Co8N (P4/mmm) by r2SCAN -> average volume per atom 10.4 Å^3/atom
bct In, at 2 GPa by PW91 -> average volume per atom 26.1 Å^3/atom [observed: In (I4/mmm) at ambient pressure: volume 25.49 Å³/atom (diffraction)]
chalcopyrite-type LiN2P, at 10 GPa by PBEsol -> average volume per atom 8.7 Å^3/atom [observed: LiN2P (I-42d) at ambient pressure: volume 9.31 Å³/atom (diffraction)]
Nb by r2SCAN -> average volume per atom 18.0 Å^3/atom [observed: volume 18.07 Å³/atom (diffraction)]
Te2TlTm (R-3m) by r²SCAN+rVV10 -> average volume per atom 33.2 Å^3/atom
O4Tl2W (F-43m) by r²SCAN+rVV10 -> average volume per atom 18.8 Å^3/atom
AlAs, -1% [001] uniaxial strain by PBEsol -> average volume per atom 22.8 Å^3/atom [observed: unstrained AlAs (F-43m): volume 22.67 Å³/atom (diffraction)]
LaSeF (P63/mmc) by r2SCAN -> average volume per atom 21.2 Å^3/atom
C5OsSc4 (Pmmm) by r2SCAN -> average volume per atom 12.2 Å^3/atom
PoSe2 (P-3m1) by vdW-DF-cx -> average volume per atom 28.1 Å^3/atom
Bi2Cl2O4Th (I4/mmm) by r²SCAN+D4 -> average volume per atom 17.3 Å^3/atom
AuSbTi6 (Pm-3) by r2SCAN -> average volume per atom 17.0 Å^3/atom
rock-salt TiN (Fm-3m), at 5 GPa by PBE -> average volume per atom 9.4 Å^3/atom [observed: TiN (Fm-3m) at ambient pressure: volume 9.49 Å³/atom (diffraction)]
CaPo4Rb2Sn (P2/m) by r²SCAN+rVV10 -> average volume per atom 39.5 Å^3/atom
EuFSbZn (P4/nmm) by r²SCAN+rVV10 -> average volume per atom 20.8 Å^3/atom
NbP2Ta (Imm2), +1% equibiaxial strain in (010) by r2SCAN -> average volume per atom 16.0 Å^3/atom
SrPtSb (P63/mmc) by r2SCAN -> average volume per atom 27.2 Å^3/atom
AsCs2GeSb (C2/m) by r²SCAN+rVV10 -> average volume per atom 39.5 Å^3/atom
Cs2NaGaAs2 (Ibam) by PBE -> average volume per atom 33.0 Å^3/atom
rocksalt NNp by r2SCAN -> average volume per atom 15.3 Å^3/atom
BeS2SeZn2 (P3m1) by PBEsol -> average volume per atom 18.6 Å^3/atom
ClF3O (P212121) by r²SCAN+rVV10 -> average volume per atom 13.7 Å^3/atom
B2 CuSc by r2SCAN -> average volume per atom 16.9 Å^3/atom [observed: volume 17.26 Å³/atom (diffraction)]
OZn, +2% [0001] uniaxial strain by PBEsol -> average volume per atom 11.9 Å^3/atom [observed: unstrained OZn (P63mc): volume 11.80 Å³/atom (diffraction)]
F2La4O6 (Cmm2) by r2SCAN -> average volume per atom 16.2 Å^3/atom
Li (Fm-3m) by PBE -> average volume per atom 20.3 Å^3/atom [observed: volume 21.35 Å³/atom (diffraction)]
AlF4K (P-62m) by r2SCAN -> average volume per atom 13.7 Å^3/atom [observed: AlF4K (P4/mbm): volume 13.04 Å³/atom (diffraction)]
As2CoU (P4/nmm) by PBE -> average volume per atom 17.7 Å^3/atom [observed: volume 17.95 Å³/atom (diffraction)]
frankdicksonite (BaF2), at 8 GPa by PBE+D3(BJ) -> average volume per atom 18.1 Å^3/atom [observed: BaF2 (Fm-3m) at ambient pressure: volume 19.86 Å³/atom (diffraction)]
NiO8ScV2 (P-1) by r²SCAN+U -> average volume per atom 12.1 Å^3/atom
antifluorite Rb2Se (Fm-3m) by PW91 -> average volume per atom 42.7 Å^3/atom [observed: volume 42.97 Å³/atom (diffraction)]
Ir2NpSi2 (P4/nmm) by r2SCAN -> average volume per atom 16.9 Å^3/atom